compound	symmetry	case	functional	remark	result	expt.
Ba₃YZn₄	No. 123	-	r2SCAN	-	mean Bader charge (Ba) 1.02 e; mean Bader charge (Y) 1.47 e; mean Bader charge (Zn) -1.14 e	-
film of cubic TiN(100) on hexagonal Ta₄AlC₃(0001)	-	-	r2SCAN+rVV10	-	work of separation 2.78 J/m²; shortest distance across 2.25 Å; contact potential -1.99 eV	-
Mg₃Pb₂	No. 167	-	r2SCAN	-	volume 26.6 Å³/atom	-
Ba₂Ga₂MgP₄	No. 12	n-type conduction	r2SCAN + spin-orbit coupling	The undoped crystal's own electrons and holes change the coefficient by 10 μV/K or more up to 10¹⁸ per cm³ at 600 K and up to 10¹⁹ at 900 K, and the second set's often at heavier doping and lower temperature too. Those values hang on the gap, and on giving electrons and holes the same relaxation time. r2SCAN usually makes a gap too narrow. HSE06 gives these bands a gap of 0.91 eV	Seebeck coefficient at 300 K (doping 1e+18 per cm³) -538 μV/K; Seebeck coefficient at 300 K (doping 1e+19 per cm³) -346 μV/K; Seebeck coefficient at 300 K (doping 1e+20 per cm³) -175 μV/K; Seebeck coefficient at 300 K (doping 1e+21 per cm³) -22 μV/K	-
ordered Ba₀.₅Ca₀.₅HfO₃	No. 44	-	HSE06	-	calculated smallest direct gap 5.693 eV	-
beta-cristobalite O₂Si	No. 122	-	r2SCAN+D3(BJ)	-	volume 14.5 Å³/atom	O2Si (P3121): volume = 12.62 Å³/atom (diffraction)
Hf₂N₂Ti	No. 12	-	r2SCAN	-	electrons per atom (filled shells, Hf 5d) 2.6; band centre from the Fermi level (filled shells, Hf 5d) -3.27 eV; electrons per atom (filled shells, Ti 3d) 2.7; band centre from the Fermi level (filled shells, Ti 3d) -2.24 eV; electrons per atom (filled shells, N 2p) 4.1; band centre from the Fermi level (filled shells, N 2p) -5.49 eV	-
Cd₂O₇Ru₂	No. 227	-	HSE06	-	net moment 0.00 μB/atom	-
CrCsGeTe₃	No. 11	-	r2SCAN+rVV10	-	Curie temperature 90 K; mean field temperature 358 K; Curie Weiss temperature 358 K; magnon bandwidth 94 meV	-
VMo3	Fm-3m	at 7.5 GPa	PBEsol	-	density of states within about 0.2 eV of the Fermi level 0.522 states/eV per atom; mean Fermi velocity 6.545 10⁵ m/s	-
C₁₀H₁₈Cl₂O₂	No. 4	-	r2SCAN+rVV10	-	volume 8.6 Å³/atom	-
Cu₂LiP₂Y (101̄0) surface	No. 164	film 6.8 angstroms in thickness	PBEsol	-	density of states within about 0.2 eV of the Fermi level 0.237 states/eV per atom	-
orthorhombic Bi2Se3	Pnma	+1.5% biaxial strain in the (001) plane	GFN1-xTB (tight binding)	doubtful: it relaxed to a cell whose proportions differ from the given one's by over 8%	volume 25.5 Å³/atom	unstrained Bi2Se3 (Pnma): volume = 28.11 Å³/atom (diffraction)
Co₅La₄Ru	No. 12	temperature: 1200	PET-OMat, by classical dynamics at 300 K	-	linear thermal expansion at 300 K in dynamics under a universal potential 14.3 10⁻⁶/K	-
AgNi₄Zr	No. 216	-	r2SCAN	-	mean Bader basin volume (Zr) 12.8 Å³; mean Bader basin volume (Ni) 12.2 Å³; mean Bader basin volume (Ag) 16.4 Å³	-
C₃₀H₂₆Cu₃N₄O₁₀	No. 2	-	r2SCAN+rVV10	-	mean Bader basin volume (N) 11.5 Å³; mean Bader basin volume (H) 6.1 Å³; mean Bader basin volume (Cu) 10.1 Å³; mean Bader basin volume (C) 9.8 Å³; mean Bader basin volume (O) 14.1 Å³	-
B₆VZr₂	No. 191	-	r2SCAN	-	plasma frequency 3.60 eV; rms Fermi velocity 4.71 ×10⁵ m/s; resistivity times mean free path 19.5 ×10⁻¹⁶ Ω m²; lowest plasma frequency 3.41 eV; highest plasma frequency 3.94 eV; resistivity times mean free path along best axis 15.6 ×10⁻¹⁶ Ω m²	-
interface of SrTiO₃ with AgSbO₃, strained to SrTiO₃ (001)	-	-	a dielectric-dependent hybrid + spin-orbit coupling	this method failed a lab check: barrier for electrons	electron barrier from the first layer into the second -2.108 eV	-
Cs₂HfS₆Tm₂	No. 12	-	r2SCAN+rVV10	-	electron mass (along b) 0.35 m_e; electron mass (at 18° from [101]) 0.77 m_e; electron mass (at 5° from [10−1]) 1.6 m_e	-
a-Si₀.₆Al₀.₂₇B₀.₁₃Ox	-	-	r2SCAN+rVV10	a learned potential made the glass	mean Born charge (Al) 2.67 e; mean Born charge (B) 2.17 e; mean Born charge (O) -1.62 e; mean Born charge (Si) 3.18 e	-
Nb₂PSe₂	No. 11	-	r2SCAN	-	energy of formation -0.93 eV/atom	-
F₆Mn₄O	No. 137	neutral vacant manganese site	r2SCAN+U	-	change of the net moment by a vacancy 3 μB	-
Fe₄MgW	No. 216	-	r2SCAN	-	magnetisation 1.16 T; spin polarisation at Fermi level 26 %	-
α-OSn	No. 129	-3% [110] uniaxial strain	HSE06+D3(BJ)	-	density of states within about 0.2 eV of the Fermi level 0.047 states/eV per atom; energy relative to the unstrained cell 9.813 meV/atom; uniaxial stress, positive in tension -6.445 GPa	-
rutile-type O₂Rh	-	-	r2SCAN	the magnetic order is undecided	largest atomic moment 0.33 μB; magnetisation 0.27 T; size of the spin polarisation at Fermi level 22 %; lead of parallel spins over the best other order 1 meV per magnetic atom	-
Br₈CdMn₃	No. 166	-	r2SCAN+U+rVV10	-	hole mass (in the ab plane) 1.9 m_e	-
TiTa2Al2	P4/mbm	on the lattice of TiMo2Al2	PBEsol+DMFT	-	largest lasting moment of a d shell in the paramagnet 0.125 μB; largest instantaneous moment of a d shell 1.595 μB; mass enhancement of the quasiparticles 1.058	-
CrPt12In3	P4/mmm	-	r2SCAN	-	field gradient Vzz (Cr) 1.34 ×10²¹ V/m²; quadrupole coupling size (Cr) 4.84 MHz; highest NQR line (Cr) 2.43 MHz	-
CoMoP	No. 62	-	r2SCAN	-	elastic constant (C11) 392 GPa; elastic constant (C12) 211 GPa; elastic constant (C13) 175 GPa; elastic constant (C22) 394 GPa; elastic constant (C23) 181 GPa; elastic constant (C33) 467 GPa	-
Ruddlesden-Popper Ba2ZrO4	I4/mmm	K on Ba's site	HSE06	further charges may be stable	transition level above valence band (+1/-1) 0.70 eV; transition level below conduction band (+1/-1) 3.90 eV	-
LiMgN	Pnma	-	r2SCAN	-	volume 10.3 Å³/atom	-
InGeS3	C2/m	at 600 K	r2SCAN+rVV10	-	lattice thermal conductivity (b) 2.7 W/(m K)	-